First-principles data

compound & symmetry & theory & result & expt. \\
\hline
Li2PtSi & P42/mmc & DFT-r2SCAN & least plasma energy over polarisations 4.47 eV; share of sunlight that a flat surface absorbs 46 %; plasmonic quality −ε1/ε2 at 633 nm 0.09; reflectance at 633 nm 54 %; transmittance of daylight through a film 10 nm thick 30 %; contrast of the reflectance between polarisations at 633 nm 14 points & - \\
BaS$_3$ & P-42$_1$m, No. 113 & DFT-r2SCAN & volume 25 Å³/atom & BaS3 (P21212): volume 24.16 Å³/atom (diffraction) \\